Calculated properties

MgPd on 4H-SiC(0001) | r²SCAN with HSE06 band edges (remark: this method failed its lab check) | n-type Schottky barrier height: 1.42 eV | p-type Schottky barrier height: 1.72 eV
cubic RuTe₂(110)/monoclinic ZrSe₃(001) junction | r²SCAN+rVV10 with HSE06 band edges | valence-band offset (RuTe₂ minus ZrSe₃): -0.501 eV | conduction-band offset (RuTe₂ minus ZrSe₃): -0.747 eV
VFeCoIn (F4̄3m) | r2SCAN (remark: not the ground state; doubtful) | DOS near EF (about ±0.2 eV): 1.023 states/eV per atom | Fermi-surface average of vF: 1.931 10⁵ m/s | spin polarization near the Fermi level: -41.67 % | polycrystalline shear modulus in the Voigt-Reuss-Hill approximation: 40.78 GPa | polycrystalline Young's modulus (Hill): 110.7 GPa | elastic stiffness c11: 145.0 GPa
Ca₂Ni₃PtSi₄ (P4̄m2) | r2SCAN | calculated Eg (with SOC): 0.00 eV
CuSc₂O₄ (P2₁/c) | r2SCAN | calculated smallest direct gap: 1.54 eV
Mg₃Ni₄P₄ (Immm) | r2SCAN | Vzz at the Ni nucleus: 3.40 ×10²¹ V/m² | EFG asymmetry parameter η at the Ni site: 0.70 | abs(CQ) for Ni: 13.3 MHz | frequency of the uppermost Ni NQR line: 7.19 MHz
CeCr₂Si₂C (P4/mmm) | r2SCAN | V/N: 14.3 Å³ per atom [measured: volume 14.20 Å³/atom (diffraction)]
ZrNb₅ (Cmmm) | r2SCAN | ε2^inter(3 eV): 17 | ε2^inter(5 eV): 18
LaAcAg2Ge2 (P-3m1) | r2SCAN | electronic density of states N(EF) with SO coupling: 0.11 per eV per atom
RuNiPtIn (F4̄3m) | MACE-MPA-0 (machine-learned potential) | lowest zone-centre optic mode frequency (negative when imaginary): 106.4 1/cm
LaBi₃Mn₄O₁₂ (Pm) | r2SCAN | total spin moment M_spin with spin–orbit coupling (SOC): 15.97 μB per formula unit
Pd₂AgAu₃ (Fddd) | r2SCAN | N_4d(EF) of Pd in states/(eV·Pd atom): 0.36 | N_4d(EF) of Ag in states/(eV·Ag atom): 0.044 | N_5d(EF) of Au in states/(eV·Au atom): 0.083